Computed values

Within HSE06, the (100) face of In<sub>2</sub>AlAsSb<sub>2</sub> (I-4m2, #119) (slab thickness = 8.8 Å) is found to have a calculated minimum direct band gap of 1.391 eV.
Within B1WC, Ag<sub>2</sub>SbAlSe<sub>4</sub> (Ama2, #40) is found to have a calculated minimum direct band gap of 1.021 eV.
Within HSE06, BaH<sub>2</sub>TeO<sub>2</sub>F<sub>4</sub> (Pmn2<sub>1</sub>, #31) is found to have a calculated minimum direct band gap of 6.525 eV. Measurements on it find an optical gap of 5.9 eV.
ordered Cd<sub>0.25</sub>Zn<sub>0.75</sub>O (P-4m2, #115) (under biaxial strain of -2.25% in the (001) plane) was studied in HSE06, where its calculated minimum direct band gap equals 1.773 eV, its median of the energy distribution of optical transitions equals 9.352 eV, its strain energy E<sub>s</sub> equals 4.207 meV atom⁻¹ and its direction-averaged in-plane stress σ<sub>ip</sub> (positive for tension) equals -2.255 GPa. Experimentally, Cd0.25Zn0.75O (alloy, P63mc) has a band gap of 2.46 eV (film, near-band-edge luminescence).
YAgOTe (R-3m) was studied in evGW0@r²SCAN, where its calculated minimum direct band gap equals 1.041 eV.
Within SCAN0, RbSbCl<sub>3</sub>F (P1, #1) is found to have a calculated minimum direct band gap of 5.334 eV.
Within r2SCAN, TiSiC2 (P-4m2) (-1.5% uniaxial strain along [110]) is found to have a calculated minimum direct band gap of 0.790 eV.
Within HSE06, Rb3AuCl2 (Immm) is found to have a calculated minimum direct band gap of 3.843 eV.
ZnInGeAs3 (Cm) (-1.5% biaxial strain in the (001) plane) was studied in HSE06 (remark: doubtful), where its calculated minimum direct band gap equals 0.357 eV.
Within HSE06, the (010) face of AgAlS<sub>2</sub> (Pna2<sub>1</sub>, #33) (slab thickness = 15.7 Å) is found to have a calculated minimum direct band gap of 3.233 eV. In the lab, bulk AgAlS2 (chalcopyrite, I-42d) shows a band gap of 3.13 eV.
K2ZrTiO6 (Cm) (+1.6% uniaxial strain along [100], other dimensions held) was studied in HSE06, where its calculated minimum direct band gap equals 4.034 eV, its strain energy E<sub>s</sub> equals 1.635 meV atom⁻¹ and its tension-positive uniaxial stress equals 2.434 GPa.
semseyite (Pb<sub>9</sub>Sb<sub>8</sub>S<sub>21</sub>) (+3.38% shear deformation between [100] and [010]) was studied in DD-RSH-CAM, where its calculated minimum direct band gap equals 2.256 eV. In the lab, unstrained Pb9Sb8S21 (C2/c) shows a band gap of 1.5 eV (powder, diffuse reflectance absorption edge).
Within optB88-vdW, In<sub>2</sub>AlAs<sub>3</sub> (Cmc2<sub>1</sub>, #36) is found to have a calculated minimum direct band gap of 0.465 eV.
Within HSE06, the (001) face of YCuS<sub>2</sub> (P2<sub>1</sub>2<sub>1</sub>2<sub>1</sub>, #19) (slab thickness = 12.4 Å) is found to have a calculated minimum direct band gap of 2.151 eV.
Rb<sub>3</sub>PSe<sub>4</sub> (I-43m, #217) (with the lattice vectors of Rb<sub>3</sub>SbSe<sub>4</sub>) was studied in DD-r²SCANH, where its calculated minimum direct band gap equals 4.040 eV.
The (11-20) face of KTlI<sub>2</sub> (R-3m, #166) (slab thickness = 12.3 Å) was studied in HSE06, where its calculated minimum direct band gap equals 3.553 eV.